First-principles data

formula	space group	method	remark	result	lab value
LiYF$_4$ (YLF)	I4$_1$/a	r²SCAN0	without LO-TO splitting	highest phonon wavenumber at q = 0 (without LO–TO splitting) 476 cm⁻¹	highest zone-centre phonon 447 cm⁻¹ (Raman)
Sr$_3$Rh$_4$Pb$_{13}$	Pm$\bar{3}$n	r2SCAN	-	ε″ (interband, 0.5 eV) 91; ε″ (interband, 0.75 eV) 48; ε″ (interband, 1 eV) 42; ε″ (interband, 1.25 eV) 33; ε″ (interband, 1.5 eV) 31; ε″ (interband, 2 eV) 22	-